DFT results

1. BaPd2SbP (space group I4/mmm): r²SCAN bare plasma frequency ωpl 3.95 eV, root-mean-square Fermi velocity 6.15 ×10⁵ m/s, ρ·λ 20.5 ×10⁻¹⁶ Ω m², ωp,min 1.59 eV, maximum plasma frequency 4.71 eV, ρλ along the most favorable axis 14.7 ×10⁻¹⁶ Ω m²
2. Sr2MnGaS5 (space group P1): r²SCAN electron effective mass m* 2.50 m_e
3. 1L ZrSe3 in contact with HfN(100): r2SCAN+rVV10 with HSE06 band edges (remark: the sheet didn't stay whole; this method failed a lab check: a barrier's change between two contacts, against spectra) Schottky barrier Φn 0.261 eV, Schottky barrier Φp 0.963 eV
4. Ni3MnO4 (space group Pm-3m, No. 221), temperature: 300, grain: 20: r2SCAN+U (remark: without scattering by spins) lattice thermal conductivity along the most conductive direction at room temperature (BTE, r2SCAN+U) 27.77 W m-1 K-1, r2SCAN+U BTE mean phonon thermal conductivity at room temperature neglecting phonon-isotope scattering 28.24 W m-1 K-1, a-axis lattice thermal conductivity κ_lat at room temperature (r2SCAN+U, phonon BTE) 27.77 W m-1 K-1, b-axis lattice thermal conductivity κl at room temperature from Boltzmann transport theory at the r²SCAN+U level 27.77 W m-1 K-1, c-axis lattice thermal conductivity at room temperature from the Boltzmann transport equation with r2SCAN+U 27.77 W m-1 K-1
5. Th2Ru6C5 (space group P4/mbm, No. 127): r²SCAN calculated band gap in the presence of spin-orbit coupling 0.00 eV
6. Ag7TaS6 (space group Pc), Fe on Ta's site, in the growth that favours it most: r2SCAN with HSE06 band edges formation energy ΔEf with the Fermi level at the center of the bandgap 0.87 eV
7. La3As2Bi (space group P-3m1, No. 164), same cell size and shape as Y3As2Bi: rMS-RPBEl near-Fermi-level density of states (DOS, window half-width ≈ 0.2 eV) 0.251 states/eV per atom
8. CaTi2O4 (space group Pmmn, No. 59): r2SCAN+U stiffness coefficient c11 243 GPa, stiffness coefficient c12 62.5 GPa, stiffness coefficient c13 64.4 GPa, stiffness coefficient c22 226 GPa, stiffness coefficient c23 75.5 GPa, stiffness coefficient c33 251 GPa
9. NaScAs2O7 (space group C2): r²SCAN E_hull 0.0 meV atom⁻¹, cohesive energy (E_coh) 4.91 eV per atom, volumetric mass density 3.81 g/cm3
10. BaAgAuGeS4 (space group C2, No. 5): r2SCAN+rVV10 and r2SCAN hole Fröhlich coupling constant 1.34, polaron binding energy for holes 27 meV, hole polaron effective mass 0.56 m_e, effective LO phonon energy ħω_LO 20 meV
11. CaAg2ZnF8 (space group P-1, No. 2): r²SCAN stiffness coefficient c44 18.1 GPa, stiffness coefficient c55 21.4 GPa, stiffness coefficient c66 59.8 GPa, stiffness coefficient c14 5.7 GPa, stiffness coefficient c15 -14.0 GPa, stiffness coefficient c16 -6.5 GPa
12. C20H14F2O3 (space group P-1, No. 2): r2SCAN+rVV10 atomic volume 9.6 Å³/atom
13. Ni2Si/Si(110) contact, with B segregated at the interface: r²SCAN interfacial energy σ 1.13 J/m2
14. Mg2BeSe3 (space group Cc, No. 9): GGA-PBEsol polycrystalline transverse sound velocity 2.484 km/s, Debye characteristic temperature from elastic data 292.9 K
15. HfZrTa2Nb2 (space group Cm, No. 8): r²SCAN a-axis lattice constant 8.214 angstrom, lattice parameter b 4.742 angstrom, lattice parameter c 2.987 angstrom, volumetric mass density 11.66 g/cm3, ⟨dNN⟩ 2.864 angstrom, average distance from Hf to its 14 nearest neighbors 3.105 angstrom
16. CdI2-type HfSe2, Ta substituting for Hf, at the allowed chemical potentials that minimize its formation energy: r2SCAN+rVV10 with HSE06 band edges formation energy ΔEf with the Fermi level at the center of the bandgap 0.38 eV
17. cubic spinel Zn2GeO4: r²SCAN η of the EFG at O 0.00, magnitude of the O quadrupole coupling constant 6.82 MHz, position of the highest-frequency peak in the oxygen NQR spectrum 2.05 MHz
18. SnWO4 (space group Pnna): r²SCAN rate of change of the top mode's frequency with pressure 4.0 cm-1/GPa, γi of the highest-frequency mode 0.33, lowest mode Grüneisen constant from 50 cm-1 upwards -9.4, bulk modulus (K) 82 GPa; vs expt.: bulk modulus = 73.6 GPa (synchrotron powder XRD in a diamond-anvil cell)
19. In2MoO4(TeO3)2 (space group P2_1/c, No. 14), Mg substituting for In, Wyckoff position 4e at (0.18, 0.74, 0.13): r2SCAN+rVV10 with HSE06 band edges unpaired electron number in the q = 0 state 1, unpaired electron number in the q = -1 state 0.00
20. delta-Al(OH)3: r²SCAN maximum longitudinal piezoelectric coefficient e33* 0.07 C m⁻², effective d33 along the optimum direction 0.4 pC/N, max. piezo charge constant d (shear mode) 1.8 pC/N, magnitude of the hydrostatic piezoelectric coefficient dh 0.0 pC/N, piezoelectric voltage constant g33 maximized over crystal orientation 7.2 mV m/N, maximum piezoelectric coupling k² for the thickness mode 0.0 %
21. Li7OsO6 (space group P1, No. 1): r2SCAN shifted to the HSE06 gap energy at which direct absorption first reaches 1 per micrometre 2.90 eV, calculated blueshift of the absorption onset from the bandgap 0.07 eV, energy at which direct absorption first reaches 10 per micrometre 3.11 eV, 589 nm absorption coefficient due to k-conserving transitions 0.00 per μm, ideal solar conversion efficiency of a 0.5 micron thick PV cell without phonon-assisted absorption 5.0 %
22. HfZr3Ru4 (space group R-3m, No. 166): r²SCAN wavelength of the reflectance dip 460 nm, minimum reflectance of the dip 47 %
23. Sc3Hf2Al3 (space group Immm): r²SCAN stiffness coefficient c44 8.6 GPa, stiffness coefficient c55 80.7 GPa, stiffness coefficient c66 84.0 GPa
24. NiPt4Ag (space group P4/mmm, No. 123): r²SCAN stiffness coefficient c11 378 GPa, stiffness coefficient c12 127 GPa, stiffness coefficient c13 174 GPa, stiffness coefficient c33 272 GPa, stiffness coefficient c44 78.4 GPa, stiffness coefficient c66 55.0 GPa
25. Hf2RuPdSb2 (space group I-42d, No. 122), n-type carriers: HSE06 with spin–orbit coupling Seebeck coefficient (1e+18 cm⁻³ doping, 900 K) -607 μV/K, Seebeck coefficient (1e+19 cm⁻³ doping, 900 K) -460 μV/K, Seebeck coefficient (1e+20 cm⁻³ doping, 900 K) -268 μV/K, Seebeck coefficient (1e+21 cm⁻³ doping, 900 K) -111 μV/K
26. Rh5IrAl6 (space group Cmmm): r²SCAN Rh-4d N(EF) per eV per Rh atom 0.38, Ir-5d N(EF) per eV per Ir atom 0.26, Al-3p N(EF) per eV per Al atom 0.14
27. CdZn3Te4 (space group P-43m, No. 215), In substituting for Cd, at the allowed chemical potentials that minimize its formation energy: r2SCAN+rVV10 with HSE06 band edges (remark: further charges may be stable) formation energy ΔEf with the Fermi level at the center of the bandgap 0.26 eV
28. Heusler Ir2MnAl (space group Fm-3m, No. 225): r²SCAN highest magnetic moment on any atom 3.77 μB, μ0M 0.00 T, spin polarization ratio at the Fermi energy (absolute value) 0.00 %, FM stabilisation energy against the most favourable competing order -30.8 meV per magnetic atom
29. SnGePb4 (space group P3m1, No. 156): PET-OMAD-S (machine-learned potential) lowest zone-center optical phonon frequency (negative if imaginary) 13.07 1/cm
30. Ca2EuTaO6 (space group Pc, No. 7): r²SCAN E_hull 14 meV atom⁻¹, cohesive energy (E_coh) 6.41 eV per atom, volumetric mass density 6.38 g/cm3, spin-orbit-corrected formation energy per atom -3.285 eV per atom
31. Li4CuO3 (space group Cc, No. 9): r²SCAN valence-band hole effective mass at an angle of 5° to the reciprocal axis a* 1.9 m_e, b-axis hole mass mh,b 6.0 m_e, hole effective mass mh* at 5° from [001] 20 m_e
32. BaSr2CaPt (space group P4/mmm, No. 123): r²SCAN bare plasma frequency ωpl 2.79 eV, root-mean-square Fermi velocity 4.57 ×10⁵ m/s, ρ·λ 30.7 ×10⁻¹⁶ Ω m², ωp,min 2.73 eV, maximum plasma frequency 2.92 eV, ρλ along the most favorable axis 27.2 ×10⁻¹⁶ Ω m²